Calculated properties

## Y2Rh3Al5 in Cmc21
r2SCAN results
mean atomic volume: 17.7 Å^3/atom

## Sr2Pt4Si3 in I-4m2, -1% biaxial strain in the (100) plane
PBEsol results
mean atomic volume: 18.9 Å^3/atom

## ScSbO3 in R-3
r2SCAN results
mean atomic volume: 17.1 Å^3/atom

## orthorhombic BaAl2Se4 in Cccm, no. 66
r2SCAN+rVV10 results
mean atomic volume: 28.6 Å^3/atom

## rhombohedral Pt2Cu3Ag3 in R-3m, no. 166, 1/1 superlattice
PBEsol results
mean atomic volume: 14.3 Å^3/atom

## orthorhombic Zr2Si (dizirconium silicide) in Pnma, no. 62, biaxially strained by +1.2% in the (001) plane
r2SCAN results
mean atomic volume: 20.1 Å^3/atom
measured: unstrained Zr2Si (I4/mcm): volume = 19.39 Å³/atom (diffraction)

## monoclinic AuSn2Sb3 in Cm, no. 8, ordered variant in Cm
r2SCAN results
mean atomic volume: 33.9 Å^3/atom

## trigonal AcCrPuO6 in P-31c, no. 163
r2SCAN results
mean atomic volume: 14.8 Å^3/atom

## tetragonal LaInOSe2 in P4/nmm, no. 129
r2SCAN results
mean atomic volume: 23.0 Å^3/atom

## monoclinic Cs2SnZn2Te4 in C2/m, no. 12
r2SCAN+SOC results
mean atomic volume: 36.5 Å^3/atom

## rhombohedral La6CoPdPt2 in R3, no. 146
r2SCAN results
mean atomic volume: 29.8 Å^3/atom

## pyrochlore Lu2Zr2O7 in Fd-3m
r2SCAN results
mean atomic volume: 12.8 Å^3/atom

## monoclinic Ti2NbSiGe5 in C2, no. 5, pressure: 2 GPa
r2SCAN results
mean atomic volume: 15.4 Å^3/atom

## orthorhombic CuZn2Al in Pmmn, no. 59
PBEsol results
mean atomic volume: 13.5 Å^3/atom

## monoclinic AcRuO4Br in C2/m, no. 12
r2SCAN results
mean atomic volume: 21.1 Å^3/atom

## La2YGa6 in R-3m
r2SCAN results
mean atomic volume: 22.9 Å^3/atom

## tetragonal CoNi3 in I4/mmm, no. 139
LDA results
mean atomic volume: 10.0 Å^3/atom

## rhombohedral SrAuAl4Ge2 in R-3m, no. 166
r2SCAN results
mean atomic volume: 21.2 Å^3/atom

## MgRhCu2 in F-43m
r2SCAN results
mean atomic volume: 13.2 Å^3/atom

## orthorhombic TiNb2B4 in Immm, no. 71
LAK results
mean atomic volume: 10.4 Å^3/atom

## cubic MgHfIrAl in F-43m, no. 216
vdW-DF3-opt1 results
mean atomic volume: 16.2 Å^3/atom

## cubic Mg4SiGeO8 in F-43m, no. 216
LDA results
mean atomic volume: 9.5 Å^3/atom

## NaMnSi2O6 in C2/c
r2SCAN+U results
mean atomic volume: 10.6 Å^3/atom
measured: volume = 10.60 Å³/atom (diffraction)

## Hg2Zn5S5Se2 in R3m
PET-OMat-S (machine-learned potential) results
mean atomic volume: 23.0 Å^3/atom

## beta-LiAl in Fd-3m, +0.75% biaxial strain in the (110) plane
BLYP results
mean atomic volume: 16.7 Å^3/atom

## cubic TiFeRhGa in F-43m, no. 216
r2SCAN results
mean atomic volume: 13.1 Å^3/atom

## vacancy-ordered double perovskite cesium zirconium iodide
PET-OMAD-S (machine-learned potential) results
mean atomic volume: 42.3 Å^3/atom

## hexagonal Pt2Al3 in P6_3/mmc, no. 194, pressure: 9 GPa
PET-OMat-S (machine-learned potential) results
mean atomic volume: 16.4 Å^3/atom

## rhombohedral Mn3C2 in R-3c, no. 167
r2SCAN results
mean atomic volume: 9.5 Å^3/atom

## PbO in Pm-3m
PBEsol results
mean atomic volume: 15.7 Å^3/atom
measured: PbO (P4/nmm): volume = 19.84 Å³/atom (diffraction)

## trigonal BaAt2 in P-3m1, no. 164
PET-MAD-S 1.6+D3(BJ) (machine-learned potential) results
mean atomic volume: 56.3 Å^3/atom

## Ti6Fe5Al in Immm, at 8 GPa
MACE-MPA-0 (machine-learned potential) results
mean atomic volume: 12.8 Å^3/atom